According to r2SCAN+U, phosphophyllite (Zn2Fe(PO4)2·4H2O) has a pressure coefficient of the band gap dE_g/dP of 13.5 meV/GPa, a calculated band-gap deformation potential dE_g/d ln V of -0.76 eV, a calculated hydrostatic deformation potential of the lowest direct gap (dE/d ln V) of -0.88 eV, a d ln M/d ln V of 0.00 and a B of 56.4 GPa.
According to r2SCAN + spin-orbit coupling, electrons in CuPtGaO4 (space group Imma) (remark: The undoped crystal's own electrons and holes change the coefficient by 10 μV/K or more up to 10¹⁹ per cm³ at 600 K and up to 10²⁰ at 900 K, and the second set's often at heavier doping and lower temperature too. Those values hang on the gap, and on giving electrons and holes the same relaxation time. r2SCAN usually makes a gap too narrow. HSE06 gives these bands a gap of 1.43 eV) has a largest ratio of power factor to scattering time at 300 K with a thermopower of at least 100 μV/K in magnitude of 3.5 ×10¹⁰ W/(m K² s).
According to r2SCAN meta-GGA, the Se 3d level in bismuth copper selenium oxide (space group P4/nmm, no. 129) (reference: 2H-NbSe2, in space group 194) has a binding energy relative to the valence band maximum of 53.90 eV, a core-level shift of 0.80 eV, an initial-state term of the binding energy shift ΔE_B of 0.47 eV and a BE shift due to core-hole screening of 0.33 eV.
According to r2SCAN+rVV10, Bi2CaBa2 (space group Ibam, no. 72) has an electron effective mass along c of 0.24 m₀, a b-axis electron effective mass of 0.38 m₀ and an effective electron mass in the a direction of 0.77 m₀.
According to r2SCAN meta-GGA, an interstitial H atom in Zr7O8N4 (space group P1, no. 1) has a partial atomic volume of a single added H atom of 3.0 Å³ and a net spin moment change of the simulation cell after inserting one hydrogen atom of 0.00 μ_B.
Measurements on WC (P-6m2) find a linear thermal expansion coefficient of 5.2 10⁻⁶/K (hexagonal, 293 to 2073 K). According to r2SCAN meta-GGA, hexagonal tungsten monocarbide has a directionally averaged linear thermal expansion coefficient α_L at 100 K of 1.3 ppm/°C, a directionally averaged linear thermal expansion coefficient α_L at 200 K of 2.6 ppm/°C, a directionally averaged linear thermal expansion coefficient α_L at 300 K of 3.6 ppm/°C, a directionally averaged linear thermal expansion coefficient α_L at 400 K of 4.1 ppm/°C, a directionally averaged linear thermal expansion coefficient α_L at 500 K of 4.5 ppm/°C and a directionally averaged linear thermal expansion coefficient α_L at 700 K of 4.8 ppm/°C.
According to r2SCAN+rVV10, hexagonal Ti5Si3(0001)/trigonal Ge2Sb2Te5(0001) (remark: this method failed a lab check: work of separation) has an ideal work of separation of 2.07 J/m².
Measurements on FeS2 (Pnnm) find a volume of 13.61 Å³/atom (diffraction). At the r2SCAN+rVV10 level, marcasite ferrous disulfide shows a V/N of 13.4 Å3/atom.
According to r2SCAN+rVV10, cubic LaTe(100)/cubic LiF(100) has a shortest nearest-neighbor distance across the interface of 3.15 Å and an interface dipole of 0.590 eV.
At the r2SCAN meta-GGA level, Ga2Ru3La (space group P6/mmm, no. 191) (remark: metallic, and in good metals electrons carry most of the heat) shows a K/G of 2.42, a longitudinal sound velocity of 5.10 km s⁻¹, a transverse sound velocity of 2.63 km s⁻¹, an average sound speed v_avg of 2.95 km s⁻¹, a Debye temperature θ_D of 337 K and a minimum phonon thermal conductivity of 0.85 W/m·K.
At the r2SCAN meta-GGA level, Nb5Ir (space group Cmmm) (at 8 GPa) shows an a of 4.518 Å, a unit cell dimension b of 9.685 Å, a c-axis lattice parameter of 4.545 Å, a theoretical density of 10.97 g cm⁻³, a mean distance to the closest neighbouring atom of 2.766 Å and a minimum distance from Nb to its nearest neighbors of 2.763 Å.
At the DFT (PBEsol) level, SiSn (space group P6_3mc, no. 186) (under biaxial strain of +2% in the (0001) plane) (remark: doubtful: the gap is so narrow that the bands may be crossed or inverted) shows a calculated minimum direct band gap of 0.067 eV.